Computed values

ZrAu2Zn (space group Fm-3m) | DFT-r2SCAN | volume: 18 Å3/atom
BaZr2O5 (space group C2/m) | DFT-r2SCAN | volume: 15 Å3/atom
Hf5Ge3Si (space group Pnma) | DFT-r2SCAN | volume: 18 Å3/atom
lonsdaleite silicon | MACE-MPA-0 (machine-learned potential) | volume: 21 Å3/atom; vs experiment: Si (Fd-3m): volume 20.02 Å³/atom (diffraction)
AlB2N2P (space group I-4m2), -3.6% uniaxial strain along [100] | rev-vdW-DF2 | volume: 9 Å3/atom
CsCl-type MgRh (space group Pm-3m) | DFT-r2SCAN | volume: 15 Å3/atom; vs experiment: volume 14.88 Å³/atom (diffraction)
ZrMo (space group Pm-3m) | PET-OMat-S (machine-learned potential) | volume: 19 Å3/atom
Sc(SCN)S (space group P2_1/m) | r2SCAN+rVV10 | volume: 22 Å3/atom
Ca4SmO(BO3)3 (space group Cm) | DFT-r2SCAN | volume: 13 Å3/atom; vs experiment: volume 12.76 Å³/atom (diffraction)
Sc2IrIn (space group Fm-3m) | DFT-PBE | volume: 19 Å3/atom
Ca6GaSiN2 (space group P4/mmm) | DFT-r2SCAN | volume: 22 Å3/atom
rock-salt CaS (space group Fm-3m) | SCAN | volume: 23 Å3/atom; vs experiment: volume 23.03 Å³/atom (diffraction)
AgZn2InTe4 (space group I-42m) | r2SCAN+rVV10 | volume: 31 Å3/atom
K4Hf3Se14 (space group C2/c) | r2SCAN+rVV10 | volume: 28 Å3/atom
hexagonal close-packed lanthanum, -2.25% biaxial strain in the (10-10) plane | PET-MAD-S 1.6 (machine-learned potential) | volume: 36 Å3/atom; vs experiment: unstrained La (Fm-3m): volume 37.13 Å³/atom (diffraction)
LaRu2Si2 (space group I4/mmm) | DFT-r2SCAN | volume: 18 Å3/atom
nepheline (NaAlSiO4) | DFT-r2SCAN | volume: 13 Å3/atom; vs experiment: volume 13.09 Å³/atom (diffraction)
Sr3LaBi2 (space group Immm) | DFT-r2SCAN | volume: 38 Å3/atom
AgBiS2 (space group R-3m) | DFT-PBE | volume: 23 Å3/atom; vs experiment: AgBiS2 (P-3m1): volume 22.79 Å³/atom (diffraction)
zinc-blende BeSe (space group F-43m) | DFT (LDA) | volume: 16 Å3/atom
K3PdP2I (space group P21/m) | r2SCAN+rVV10 | volume: 30 Å3/atom
Na2HfF6 (space group P21/c) | DFT-r2SCAN | volume: 13 Å3/atom
cubic ReO3 (space group Pm-3m), at 5 GPa | DFT-PBEsol | volume: 13 Å3/atom; vs experiment: ReO3 (Pm-3m) at ambient pressure: volume 13.02 Å³/atom (diffraction)
CsNb2HO5 (space group P41) | DFT-r2SCAN | volume: 16 Å3/atom